When Gd2Co7 (R-3m, hexagonal axes, Z = 6, diffraction) is measured, the unit-cell volume is 793.9 Å³, or 14.70 Å³ per atom. When Ni5P4 (Ni5P4 type, P63mc, Z = 4, annealed at 700 C, with NiP2, X-ray diffraction) is measured, the unit-cell volume is 438.9 Å³, or 12.19 Å³ per atom. When BaB2S4 (Cc, Z = 4, diffraction) is measured, the unit-cell volume is 587.6 Å³, or 20.99 Å³ per atom. Researchers measured H7C6NO2 (R-3, hexagonal axes, 288 atoms per cell, 293 K, diffraction) and found that its unit-cell volume is 2910 Å³, or 10.10 Å³ per atom. Researchers measured BeO (bromellite, P63mc, 4 atoms per cell) and found that its unit-cell volume is 27.6 Å³, or 6.90 Å³ per atom. Researchers measured Cs (Im-3m, 2 atoms per cell, 50 K) and found that its unit-cell volume is 221.4 Å³, or 110.72 Å³ per atom. Researchers measured BaSbClO2 (Cmcm, Z = 4, crystal structure determination) and found that its unit-cell volume is 412.6 Å³, or 20.63 Å³ per atom. When ZnCl2 (γ, P42/nmc, Z = 2) is measured, the unit-cell volume is 146.1 Å³, or 24.35 Å³ per atom. Researchers measured HgPo (Fm-3m, 8 atoms per cell, diffraction) and found that its unit-cell volume is 244.1 Å³, or 30.52 Å³ per atom. When EuPdTl2 (orthorhombic MgCuAl2 type, Cmcm, Z = 4, Guinier powder X-ray diffraction) is measured, the unit-cell volume is 390.5 Å³, or 24.40 Å³ per atom. Researchers measured MnLu2S4 (spinel, Fd-3m, Z = 8) and found that its unit-cell volume is 1303 Å³, or 23.26 Å³ per atom. Researchers measured Sr2NiTeO6 (C2/m, Z = 2, diffraction) and found that its unit-cell volume is 246.8 Å³, or 12.34 Å³ per atom.